formula	space group	case	method	remark	atomic volume [Å³/atom]	observed
Ba3Pd8Pt	R-3m	-	r2SCAN meta-GGA	-	20.4	-
Z phase (TaCrN)	-	-	HSE12s	-	10.8	-
SrY2Ag	P4mm	-	r2SCAN meta-GGA	-	32.5	-
C26H24N2O10S2Zn	P-1, triclinic	-	r2SCAN+rVV10	-	9.5	-
CO2	P2_1/c, monoclinic	-	r2SCAN meta-GGA	-	8.5	CO2 (Pa-3): volume 14.82 Å³/atom (150 K, diffraction)
La4Pd2Cu5 intermetallic	P2/m, monoclinic	-	r2SCAN meta-GGA	-	22.3	-
ZrO1.5S0.5	P21/c	random alloy	r2SCAN meta-GGA	The cell didn't keep the structure that is given, since its atoms moved up to 1.5 Å from their sites, so its values are those of a distorted form	14.3	-
LiTaO2 (lithium tantalum oxide)	P6_3/mmc, hexagonal	-	r2SCAN meta-GGA	-	9.5	-
Ba2CoPO6	Fm-3m, cubic	spin-restricted	r2SCAN meta-GGA	-	11.3	-
Pd5Hg2Ge	P4/mmm	-	GGA-PBEsol	-	15.7	-
Al4NP3	R3m, rhombohedral	-	PET-OMAD-S (machine-learned potential)	-	17.8	-
Sr2TbCu2GaO7	Ima2, orthorhombic	-	r2SCAN meta-GGA	-	12.9	-
Hf2GeO6	C2/c, monoclinic	-	r2SCAN meta-GGA	-	10.6	-
ordered Si0.5Ge0.4Sn0.1	Imm2, orthorhombic	at 4 GPa	GAM	-	22.0	-
H2P2ZrO6	P-3m1, trigonal	-	DFT-LDA	-	12.0	volume 12.89 Å³/atom (diffraction)
Al2O3	C2/m	-	r2SCAN meta-GGA	-	8.8	volume 9.37 Å³/atom (diffraction)
wurtzite GaAs	P63mc	-	N12	-	22.5	GaAs (F-43m): volume 22.59 Å³/atom (diffraction)
Pb3Sn2S4Se	R3m	-0.8% biaxial strain in the (0001) plane	DFT-LDA	-	24.2	-
Mg2IrSi2 (magnesium iridium silicide)	P4/mbm, tetragonal	-	r2SCAN meta-GGA	-	16.1	-
PtSiS	Pca2_1, orthorhombic	at 5 GPa	r2SCAN-L	-	16.0	-
α-V2O5	Pmmn, orthorhombic	-	r2SCAN+D3(BJ)	-	12.4	volume 12.65 Å³/atom (diffraction)
1T-PtSe2	P-3m1, trigonal	-	rev-vdW-DF2	-	20.6	volume 20.18 Å³/atom (diffraction)
NiAs-type MgTe	P6_3/mmc, hexagonal	+1% [1-100] uniaxial strain	MACE-MPA-0+D3(BJ) (machine-learned potential)	-	25.5	unstrained MgTe (P63mc): volume 33.00 Å³/atom (diffraction)
Ir3Si5 (iridium silicide)	P2_1/c, monoclinic	-	r2SCAN meta-GGA	-	14.8	-
Tl2Hg3Se4 (thallium mercury selenide)	C2/c, monoclinic	-	LAK	-	32.9	volume 27.26 Å³/atom (293 K, diffraction)
Ca2Pt12Ge7	P-3	-	r2SCAN meta-GGA	-	16.8	-
RuCuBi2O6 (ruthenium copper bismuth oxide)	R3, rhombohedral	at 2 GPa	GGA-PBEsol	not the ground state	12.1	-
Rb3VS4	Pnma	-	r2SCAN+rVV10	-	29.8	volume 29.94 Å³/atom (153 K, diffraction)
ZrPt2Zn intermetallic	Fm-3m, cubic	-	GGA-PBEsol	-	16.3	-
BaAu2Ga3	C2/m	-	r2SCAN meta-GGA	-	22.7	-
GeH4	Cmcm, orthorhombic	-	rev-vdW-DF2	-	8.8	-
BiCdBr (bismuth cadmium bromide)	Cm, monoclinic	-	r2SCAN+rVV10	-	32.6	-